{"compound": "sodalite-type Sr4Al6O12Se", "method": "r2SCAN+U ΔSCF, scaled to measurement", "estimated energy of the first Ce³⁺ 4f–5d absorption band [eV]": 3.80}
{"compound": "Na2Ba5Mg3H18", "space_group": "R-3", "method": "r2SCAN+U ΔSCF, scaled to measurement", "estimated energy of the first Ce³⁺ 4f–5d absorption band [eV]": 2.34}
{"compound": "LaMg2TaN4", "space_group": "I-42m", "method": "PBEsol ΔSCF, scaled to measurement", "estimated energy of the first Ce³⁺ 4f–5d absorption band [eV]": 2.80}
{"compound": "Li10BaLa4Al4SiO20", "space_group": "Cm", "method": "PBEsol ΔSCF, scaled to measurement", "estimated energy of the first Ce³⁺ 4f–5d absorption band [eV]": 3.10}
{"compound": "La3Mg2Be4P3N12", "space_group": "C2", "method": "r2SCAN+U ΔSCF, scaled to measurement", "estimated energy of the first Ce³⁺ 4f–5d absorption band [eV]": 1.99}
{"compound": "Ba2AcAlO5", "space_group": "I4/mcm", "method": "PBEsol ΔSCF, scaled to measurement", "remark": "in a strongly distorted host", "estimated energy of the first Ce³⁺ 4f–5d absorption band [eV]": 3.72}
{"compound": "LiBaAl3N4", "space_group": "P42/m", "method": "r2SCAN+U ΔSCF, scaled to measurement", "estimated energy of the first Ce³⁺ 4f–5d absorption band [eV]": 2.16}
{"compound": "SrSc2O4", "space_group": "Pnma", "method": "r2SCAN+U ΔSCF, scaled to measurement", "estimated energy of the first Ce³⁺ 4f–5d absorption band [eV]": 2.73}